SrO2 (C2/c, monoclinic), (001) plane strained biaxially by -0.75% by DFT-PBEsol -> volume 14.7 Å³/atom; vs measured: unstrained SrO2 (I4/mmm): volume = 13.76 Å³/atom (diffraction)
HfMg3Sc12 (P4/mmm, tetragonal) by DFT-r2SCAN -> states at Fermi level with spin-orbit coupling 0.94 per eV per atom, cohesive energy with spin-orbit coupling 3.66 eV/atom
TiVW (P-1) by DFT-r2SCAN -> mean Bader basin volume (Ti) 14.1 Å³, mean Bader basin volume (V) 12.4 Å³, mean Bader basin volume (W) 19.5 Å³
Bi2O2S (P-3m1), electrons by HSE06 with spin–orbit coupling -> highest power factor over relaxation time (with a coefficient of at least 100 microvolt per K, 300 K) 27 ×10¹⁰ W/(m K² s)
ZnAu4Y2Ca (R-3m, rhombohedral) by DFT-r2SCAN -> states at the Fermi level 0.48 per eV per atom
NpNBr (R-3m, rhombohedral) by r2SCAN+rVV10 -> formation energy -1.78 eV/atom
ZnRu2Ca2 (Immm, orthorhombic) by DFT-r2SCAN -> states at the Fermi level 0.36 per eV per atom
C20H8Se2 (P2_1/c, monoclinic) by AK13 (remark: doubtful) -> hole mass (harmonic mean over directions) 5.801 m_e